Computed values

Task: estimate the r2SCAN result for Ca4OS3 (Pmn21, No. 31).
Answer: net magnetization 0.0 Bohr magnetons per atom

Task: estimate the r2SCAN+rVV10 result for Li3SrCuTe3 (R3m, No. 160).
Answer: net magnetization 0.0 Bohr magnetons per atom

Task: estimate the r2SCAN+rVV10 result for Ba2Cd3Bi4 (Cmce, No. 64).
Answer: net magnetization 0.0 Bohr magnetons per atom

Q: What does PBE+D3 give for schreibersite (triiron phosphide)?
A: The net magnetization is 1.3 Bohr magnetons per atom.
Experiment gives it a saturation moment per atom of 1.381 μB (magnetization extrapolated to infinite field and 0 K).

Q: What does r2SCAN+rVV10 give for C12H16Cl2CuN4O4 (P21/c, No. 14)?
A: The net magnetization is 0.0 Bohr magnetons per atom.

Q: What does rev-vdW-DF2 give for KSrLaTe7 (Cmcm, No. 63)?
A: The net magnetization is 0.0 Bohr magnetons per atom.

Task: estimate the r2SCAN result for Zr5Hg4C2N2 (R-3m, No. 166).
Answer: net magnetization 0.0 Bohr magnetons per atom

Task: estimate the r2SCAN+U+rVV10 result for Rb4Mn3Cl10 (I4/mmm, No. 139).
Answer: net magnetization 0.0 Bohr magnetons per atom

Task: estimate the r2SCAN result for Ti6C5 (C2/m, No. 12).
Answer: net magnetization 0.0 Bohr magnetons per atom

Q: What does r2SCAN give for Zr6Cu5Ga (Immm, No. 71)?
A: The net magnetization is 0.3 Bohr magnetons per atom.

Q: What does r2SCAN+rVV10 give for chalcopyrite copper aluminum ditelluride?
A: The net magnetization is 0.0 Bohr magnetons per atom.

Q: What does r2SCAN give for Ca8B3N8 (C2/m, No. 12)?
A: The net magnetization is 0.0 Bohr magnetons per atom.

Q: What does optPBE-vdW give for Cs2AlVTe4 (C2, No. 5)?
A: The net magnetization is 0.2 Bohr magnetons per atom.

Q: What does r2SCAN give for Co8FeS8 (Fm-3m, No. 225)?
A: The net magnetization is 0.1 Bohr magnetons per atom.

Task: estimate the r2SCAN+rVV10 result for Cs4NpO5 (I4).
Answer: net magnetization 0.0 Bohr magnetons per atom

Q: What does r2SCAN give for Sr2LaO3 (I4/mmm, No. 139)?
A: The net magnetization is 0.0 Bohr magnetons per atom.

Q: What does r2SCAN give for Cr4SnSe8 (F-43m, No. 216) (remark: the magnetic order is undecided)?
A: The net magnetization is 0.9 Bohr magnetons per atom.

Task: estimate the HSE06 result for Ba4TiRuO8 (Cmmm, No. 65) (-1.5% strain applied along the [010] axis).
Answer: net magnetization 0.1 Bohr magnetons per atom

Task: estimate the HSE06 result for VCd3 (Pm-3m, No. 221).
Answer: net magnetization 0.9 Bohr magnetons per atom

Task: estimate the r2SCAN result for CaScMn2Ge2 (P-3m1, No. 164) (two-up, one-down spin sequence).
Answer: net magnetization 0.4 Bohr magnetons per atom

Q: What does r2SCAN give for Co2IrPd (P4/mmm, No. 123)?
A: The net magnetization is 1.4 Bohr magnetons per atom.

Task: estimate the PBEsol result for zinc tantalate (R3, No. 146).
Answer: net magnetization 0.0 Bohr magnetons per atom

Q: What does r2SCAN+rVV10 give for BaCuPuTe4 (P21/m, No. 11)?
A: The net magnetization is 0.0 Bohr magnetons per atom.

Task: estimate the r2SCANh result for BiZn8Ga15Ge8N32 (I-4, No. 82).
Answer: net magnetization 0.0 Bohr magnetons per atom